DFT results

hybrid DFT (HSE06) run on CuAlTe2 (I-42d) finished: calculated lowest direct bandgap = 2.223 eV; vs observed: band gap 2.06 eV (approximate)
HSE06+D3 run on dry ice (CO2), at 2 GPa finished: calculated lowest direct bandgap = 8.791 eV
MGGAC run on CsIrTe2 (R-3m) finished: calculated lowest direct bandgap = 1.652 eV
DFT-PBEsol run on chalcopyrite MgSiP2 (I-42d) finished: calculated lowest direct bandgap = 1.147 eV; vs observed: band gap 2.34 eV (chalcopyrite, UV-vis-NIR transmittance)